{"formula": "vysotskite (PdS)", "sg": "P42/m", "xc": "r2SCANh", "average volume per atom [Å^3/atom]": 17.3, "experimental value": "volume 17.08 Å³/atom (diffraction)"}
{"formula": "U₂OsC₂", "sg": "I4/mmm", "xc": "r2SCAN", "net spin moment [μB/atom]": 0.00}
{"formula": "PdNiIn₂", "sg": "P3m1", "xc": "PBEsol", "mass per unit volume [g/cm^3]": 9.191, "average nearest-neighbor distance [Å]": 2.610, "lattice parameter along the a axis [Å]": 3.142, "c lattice constant [Å]": 8.343, "average distance from the Pd site to its 12 nearest neighbors [Å]": 2.894}
{"formula": "Rb₂NaInH₆", "sg": "Fm3̄m", "xc": "HSE06", "theoretical Eg^dir [eV]": 2.60, "theoretical band gap including spin-orbit coupling [eV]": 2.19}
{"formula": "CaNS₃", "sg": "R3̄", "xc": "r2SCAN+D3(BJ)", "mass per unit volume [g/cm^3]": 2.582, "average nearest-neighbor distance [Å]": 1.918, "lattice parameter along the a axis [Å]": 6.019, "c lattice constant [Å]": 18.48, "average distance from the N site to its 4 nearest neighbors [Å]": 1.935}
{"formula": "Mg₂Rh", "sg": "I4/mmm", "xc": "r2SCAN", "plasma energy ħω_p [eV]": 5.6, "RMS Fermi speed [×10⁶ m/s]": 0.81, "spin-summed density of states at the Fermi energy [per eV per atom]": 0.30, "electron–phonon coupling constant λ": 0.17, "transport EPC parameter": 0.17, "median phonon energy weighted by α_tr²F(ω)/ω [meV]": 15}
{"formula": "CoSi3P3", "sg": "P21", "xc": "r2SCAN", "single-crystal elastic constant C11 [GPa]": 291, "single-crystal elastic constant C12 [GPa]": 27.4, "single-crystal elastic constant C13 [GPa]": 61.1, "single-crystal elastic constant C22 [GPa]": 300, "single-crystal elastic constant C23 [GPa]": 36.5, "single-crystal elastic constant C33 [GPa]": 299}
{"formula": "LiGa(SeO3)2", "sg": "I-42d", "xc": "r2SCAN", "occupation n_2p per O atom": 4.9, "DOS-weighted average of E − E_VBM over occupied O 2p states [eV]": -2.42}
{"formula": "dehydrated dioptase (CuSiO₃)", "xc": "r2SCAN", "bulk modulus B [GPa]": 89}
{"formula": "K3Ta2AsS11", "sg": "Cc", "xc": "r2SCAN", "bulk modulus B [GPa]": 17}
{"formula": "SrGaAsO", "sg": "P6₃mc", "xc": "r2SCAN", "flatness of the crystal's equilibrium form": 1, "Wulff-shape surface energy Σγ_hkl A_hkl/ΣA_hkl [J/m2]": 0.778, "5 nm particle formation energy [eV per atom]": -1.667}
{"formula": "SrNiCuGa", "sg": "R3m", "xc": "r2SCAN", "bulk modulus B [GPa]": 67}
{"formula": "BaRh2Ge2", "sg": "I4/mmm", "case": "electrons", "xc": "HSE06 with spin–orbit coupling", "Seebeck coefficient S at T = 900 K and doping concentration 1e+18 cm⁻³ [μV/K]": 1, "Seebeck coefficient S at T = 900 K and doping concentration 1e+19 cm⁻³ [μV/K]": 1, "Seebeck coefficient S at T = 900 K and doping concentration 1e+20 cm⁻³ [μV/K]": 1, "Seebeck coefficient S at T = 900 K and doping concentration 1e+21 cm⁻³ [μV/K]": -4}
{"formula": "K₂NiCl₆", "sg": "Fm3̄m", "xc": "r2SCAN+U+rVV10", "occupation n_3p per K atom": 6.0, "DOS-weighted average of E − E_VBM over occupied K 3p states [eV]": -11.45, "occupation n_3d per Ni atom": 8.3, "DOS-weighted average of E − E_VBM over occupied Ni 3d states [eV]": -3.67, "occupation n_3p per Cl atom": 5.4, "DOS-weighted average of E − E_VBM over occupied Cl 3p states [eV]": -1.80}
{"formula": "HfCoPdAl", "sg": "F4̄3m", "xc": "r2SCAN", "Hf 5d partial density of states at the Fermi level per eV per Hf atom": 0.50, "Co 3d partial density of states at the Fermi level per eV per Co atom": 0.30, "Pd 4d partial density of states at the Fermi level per eV per Pd atom": 0.19, "Al 3p partial density of states at the Fermi level per eV per Al atom": 0.22}
{"formula": "L12 Mn3Rh", "sg": "Pm-3m", "xc": "r2SCAN", "EFG tensor eigenvalue Vzz for Mn [×10²¹ V/m²]": 2.93, "asymmetry parameter η of the Mn EFG tensor": 0.01, "abs(CQ) for Mn [MHz]": 23.4, "Mn NQR frequency ν_NQR (highest line) [MHz]": 7.02, "EFG tensor eigenvalue Vzz for Rh [×10²¹ V/m²]": -2.04, "asymmetry parameter η of the Rh EFG tensor": 0.00}